Simulation summary

DD-r²SCANH with spin-orbit coupling predicts that Ba3Lu4O9 (R3) has a calculated band gap of 6.05 eV. When Ba3Lu4O9 (R3) is measured, the band gap is 5.64 eV (powder, diffuse reflectance).

HSE06 gives K2GeSb2 (Ibam) a calculated band gap of 0.87 eV.

sX-LDA predicts that Pt2In (Fm-3m) (at 15 GPa) has a calculated band gap of 0.00 eV.

GLLB-SC gives Zn3S2Te (P3m1) a calculated band gap of 0.85 eV.

r²SCAN gives ScBi (R-3m) (on the lattice of AmBi) a calculated band gap of 0.00 eV.

TASK gives In2Al4P5As (P3m1) (on the lattice of In2Al4P5Sb) a calculated band gap of 2.10 eV.

r²SCAN gives CaRh4Sb12 (Im-3) a calculated band gap of 0.00 eV.

HSE06 predicts that Zr2TiGeO8 (I-42m) has a calculated band gap of 3.97 eV.

HSE06 gives TiVMo6 (P4/mmm) a calculated band gap of 0.00 eV.

HSE06 gives Cu3SbSe4 (I-42m) (-2.25% biaxial strain in the (110) plane) a calculated band gap of 0.00 eV. Experiment gives unstrained Cu3SbSe4 (stannite type, I-42m) a band gap of 0.3 eV (298 K).

r²SCAN+rVV10 predicts that Y2PtSe4 (P21/c) has a calculated band gap of 1.01 eV.

HSE06 gives orthorhombic CsPbBr3 a calculated band gap of 3.71 eV.

r²SCAN+SOC predicts that Ag2CaSnCl6 (R3) (on the lattice of Ag2PbSnCl6) has a calculated band gap of 3.56 eV.

HSE03 gives NiRuAl3 (Cmmm) (1 + 1 superlattice) a calculated band gap of 0.00 eV.

r²SCAN gives TaIrCu (Imm2) a calculated band gap of 0.00 eV.

r²SCAN+rVV10 gives BaSrAuBi (F-43m) a calculated band gap of 0.67 eV.

HSE06 gives KC3O4N3 (C2/m) a calculated band gap of 1.61 eV.

HSE06 predicts that GaMo4Se4S4 (F-43m) has a calculated band gap of 0.99 eV.

HSE06 predicts that Na2MnS3 (C2/m) has a calculated band gap of 1.33 eV.

HSE06 gives NdYCl3 (C2/m) (remark: 4f levels left out) a calculated band gap of 1.10 eV.

HSE06 predicts that La2Al2S (R-3m) (on the lattice of La2Al2Se) has a calculated band gap of 0.00 eV.

LDA predicts that the (010) ordered Zr0.4Ti0.6N surface (Immm) (8.8 Å film) has a calculated band gap of 0.00 eV.

r²SCANh predicts that CaUZr22O24N16 (Pm) has a calculated band gap of 2.69 eV.

r²SCAN+U gives KNaNpO3 (P21/m) a calculated band gap of 1.78 eV.